## Yb$_{2}$PdWO$_{6}$ in No. 12
r2SCAN+U results
volume: 13.0 Å3/atom

## CaNi$_{4}$Sn$_{2}$ in No. 140
r2SCAN results
volume: 16.3 Å3/atom

## Hf$_{3}$P in No. 86
r2SCAN results
volume: 18.9 Å3/atom

## PbFBr in No. 63
r2SCAN+rVV10 results
volume: 26.5 Å3/atom
experiment: PbFBr (P4/nmm): volume 22.10 Å³/atom (diffraction)

## PtRhNiAl$_{3}$ in No. 99
SevenNet-l3i5 (machine-learned potential) results
volume: 13.5 Å3/atom

## ordered Mg$_{0.75}$Zn$_{0.25}$O in No. 31
HSE06 results
volume: 11.8 Å3/atom

## C$_{10}$H$_{13}$N$_{3}$O$_{3}$ in No. 4
r2SCAN+rVV10 results
volume: 8.5 Å3/atom

## SrSn4S5 in Immm
vdW-DF2 results
volume: 28.1 Å3/atom

## Hf$_{2}$Ta$_{2}$WRu in No. 25, SL with (m, n) = (2, 2)
MACE-MPA-0 (machine-learned potential) results
volume: 18.1 Å3/atom

## MgHgSn$_{2}$P$_{4}$ in No. 82
MS-PBEl results
volume: 25.6 Å3/atom

## AlIn$_{2}$GaP$_{3}$Sb in No. 6, +1.6% equibiaxial strain in (001)
PBEsol results
volume: 25.4 Å3/atom

## Ta$_{3}$W$_{2}$Sn$_{2}$ in No. 139
r2SCAN results
volume: 18.8 Å3/atom

## Hg$_{2}$SnGeAs$_{4}$ in No. 82
r2SCAN+rVV10 results
volume: 26.5 Å3/atom

## Li$_{17}$Ag$_{3}$Sn$_{6}$ in No. 157
r2SCAN results
volume: 18.3 Å3/atom
experiment: volume 18.43 Å³/atom (223 K, diffraction)

## Sc$_{2}$Ir$_{5}$InB$_{2}$ in No. 127
r2SCAN results
volume: 14.0 Å3/atom

## PrAgSn in No. 186
r2SCAN results
volume: 25.8 Å3/atom